Computed values

Rb3NbS4 [No. 62]; HSE06; computed bandgap 3.42 eV
LiCd3 [I4/mmm]; PBEsol; computed bandgap 0.00 eV
rutile tin(IV) oxide [No. 136]; PBE; computed bandgap 0.79 eV [observed: band gap 3.6 eV (n-type)]
RbAgAu2Te2 [C2/m]; r²SCAN+rVV10; computed bandgap 1.19 eV
TlScZr2S6 [P63/mcm]; HSE06; computed bandgap 1.85 eV
cadmium dichloride [No. 166]; HSE06@PBE; computed bandgap 4.71 eV [observed: band gap 6.4 eV (single crystal, near-normal-incidence reflectance)]
LuHfNbO6 [No. 149]; GW (G₀W₀@r²SCAN); computed bandgap 5.50 eV
KTlSe2 [No. 140]; HSE06; computed bandgap 1.91 eV